First-principles data

At the r²SCAN shifted to the HSE06 gap level, ScAsO3 (R3m) shows a refractive index n (λ → ∞) of 1.92, an optical dielectric constant of 3.69, a 589 nm refractive index of 1.96, a zero-frequency electronic birefringence Δn(0) of 0.089, a birefringence Δn at 589 nm of 0.102 and a V-number of 33.
According to r²SCAN+rVV10, GaNbWS5 (P63mc) has a volume per atom of 18.7 Å^3/atom.
According to r²SCAN+rVV10, ZrAl3(001) on LaSb(100) has a work of separation of 1.41 J m-2, a minimum interfacial distance of 2.85 angstrom and a contact potential difference of 0.453 eV.
At the r2SCAN level, BaZn4Sn3 (P4/mmm) shows a reflectivity (450 nm) of 60 %, a reflectivity (550 nm) of 55 %, a reflectivity (633 nm) of 57 % and a reflectivity (650 nm) of 57 %.
At the HSE06 level, a (001)-oriented surface of IrCa2Sr (Cmcm) (9.2 Å slab) shows a workfunction of 2.84 eV.
At the HSE06 on a learned potential's paths level, interstitial Ge (Ge_i) diffusion in cubic Mg2Ge (path: the easiest) shows a barrier height for migration of 1.43 eV.
At the r2SCAN level, InPtSr2O6 (P2_1/c) shows a shortest Pt–O bond length of 1.99 angstrom, a shortest In–O bond length of 2.14 angstrom and a shortest Sr–O bond length of 2.49 angstrom.
At the HSE06+D3 level, InBr2 (C2/m) shows a frequency of the lowest Γ-point optical mode (negative values denote imaginary frequencies) of 17.34 cm^-1.
According to r²SCAN+rVV10, Bi8Zn3La4 (I-42m) has a reflectivity (450 nm) of 52 %, a reflectivity (550 nm) of 51 %, a reflectivity (633 nm) of 52 % and a reflectivity (650 nm) of 52 %.
At the r²SCAN+rVV10 level, ordered Cd0.75Zn0.25Te (P-43m) shows a V_zz(Cd) of 2.36 ×10²¹ V/m², an asymmetry parameter of the electric field gradient at Cd of 0.00, a V_zz(Zn) of 0.00 ×10²¹ V/m², a V_zz(Te) of 4.13 ×10²¹ V/m² and an asymmetry parameter of the electric field gradient at Te of 0.00.
At the r2SCAN level, the (110) surface of Zn3N2 (Ia-3) (ending in Zn over Zn2N, from the bulk band edges) shows a surface ionization potential (IP) of 4.32 eV.
According to r2SCAN, PdCu5S4 (Pmmn) has a Cu 3d PDOS per atom integrated over occupied states of 9.7, a normalized first moment of the occupied Cu 3d projected density of states about E_F of -2.58 eV, a Pd 4d PDOS per atom integrated over occupied states of 9.1, a normalized first moment of the occupied Pd 4d projected density of states about E_F of -2.98 eV, a S 3p PDOS per atom integrated over occupied states of 4.8 and a normalized first moment of the occupied S 3p projected density of states about E_F of -4.31 eV.
At the r2SCAN level, CaCu5-type Ni5Yb shows an unscreened free-carrier plasma energy ħω_p of 4.26 eV, a smallest principal Drude plasma energy ħω_p of 4.06 eV, a lowest plasmon excitation energy of 8.07 eV, a −Re(ε)/Im(ε) at a wavelength of 633 nm of 0.41, an absorptance averaged over the solar spectrum in the opaque limit of 34 % and a luminous transmittance T_lum for a 10 nm thin film of 24 %.
According to r2SCAN, KClO3 phase II has an electron effective mass of 1.30 m₀.
According to r2SCAN, a (010)-oriented surface of ordered Mg0.125Zn0.875O (Cm) (top layer MgZn3O4, then Zn4O4, from the bulk band edges) has a surface ionization potential (IP) of 5.91 eV.
According to HSE06, RhLi2NaF6 (R3) has a calculated electronic band gap of 4.72 eV.
At the r²SCAN shifted to the HSE06 gap level, Ta2ScCs3O8 (P-3m1) shows a refractive index n (λ → ∞) of 1.80, an optical dielectric constant of 3.24, a 589 nm refractive index of 1.83, a zero-frequency electronic birefringence Δn(0) of 0.008, a birefringence Δn at 589 nm of 0.008 and a V-number of 45.
At the r2SCAN level, LaAsO3 (R3m) (remark: without LO-TO splitting) shows a highest-frequency Γ mode without LO–TO splitting of 740 cm^-1.
According to r2SCAN, GaPd6 (R-3m) has a shortest Pd–Ga bond length of 2.59 angstrom and a nearest-neighbour spacing d(Pd–Pd) of 2.61 angstrom.
At the r²SCAN+rVV10 level, Y4TeS2 (R-3m) shows a width of the photon-energy range with hyperbolic dispersion of 0.00 eV and a mean ε2 over 800–2500 nm (interband only, no Drude term) of 34.
At the r²SCAN+rVV10 level, BZT (Ta2ZnBa3O9) shows a bulk elastic modulus of 158 GPa.
At the HSE06 level, a F substitutional on O (FO) in melt-quenched amorphous Ta28.57O71.43 (site-averaged, E_F at the VBM, chemical potentials referenced to molecular F2 and O2) (remark: this method failed its lab check; a learned potential made the glass) shows a defect formation energy (q = +1) of -3.98 eV and a defect formation energy (q = 0) of 0.60 eV.
According to r²SCAN+D3(BJ), P (Pa-3) has a mass density of 1.469 g/cm³, a mean NN distance of 1.891 angstrom, a lattice parameter a of 6.542 angstrom and an average distance from the P site to its first coordination shell of 1.891 angstrom. Experiment gives P (molecular P4) a density of 1.82 g/cm³.
According to r²SCAN+rVV10, AuNdSb2 (P4/nmm) has an average QTAIM atomic volume of Nd of 20.4 Å³, an average QTAIM atomic volume of Au of 22.1 Å³ and an average QTAIM atomic volume of Sb of 28.9 Å³.
At the r2SCAN level, Ca4ScSn3 (I4/mcm) (remark: metallic, and in good metals electrons carry most of the heat) shows a Pugh ratio (K/G) of 1.87, a longitudinal sound velocity of 4.18 km/s, a transverse elastic wave velocity v_t of 2.34 km/s, a v_m of 2.60 km/s, a Θ_D of 252 K and a lower limit of lattice thermal conductivity of 0.52 W/mK.
At the r²SCAN+rVV10 level, AgGaS2(103) on AgAlS2(103), lattice match 4 shows a work of separation of 1.69 J m-2, a minimum distance across the interface of 2.25 angstrom and a dipole-induced energy shift at the interface of -0.67 eV.
According to r2SCAN, a (100)-oriented surface of PdCaSi (P2_1/c) (top layer CaSi, then Pd) has a half the trace of the surface stress tensor (tensile positive) of 0.7 N/m.
At the r²SCAN+rVV10 level, Ga2GeTe4 (Fd-3m) shows a magnetic moment of 0.00 μ_B/atom.
According to r²SCAN+rVV10, LaYO3(110) on MgSiAs2(100) has a work of separation of 2.17 J m-2, a minimum interfacial distance of 1.66 angstrom and a dipole-induced potential shift at the interface of -2.78 eV.
At the r²SCAN with HSE06 band edges level, antisite Bi on the Cd sublattice (BiCd) in Cd2BiAg3O6 (C2/m) (in equilibrium with the host's decomposition products) (remark: further charges may be stable; Its formation energy is below zero at every Fermi level, so either the crystal takes up this defect in bulk, or a competing phase that would limit it isn't listed) shows a defect formation energy of the +1 charge state for E_F at the valence band edge of -0.87 eV.
At the r2SCAN level, TaHfC2 (R-3m) shows a shear modulus of elasticity of 220 GPa and a Young's modulus of elasticity of 528 GPa. Measurements on TaHfC2 (alloy, Fm-3m) find a Young's modulus of 559.3 GPa.
According to HSE06, a (110)-oriented surface of Au4MnY (P4/mmm) (10.0 Å slab) has a workfunction of 3.99 eV.